The ionization energy of the hydrogen atom is 13.60 eV.

For helium, the ionization energy is 24.59 eV.

The ionization energy of lithium is 5.39 eV.

The element beryllium has an ionization energy of 9.32 eV.

The measured ionization energy of boron is 8.30 eV.

The ionization energy of carbon is 11.26 eV.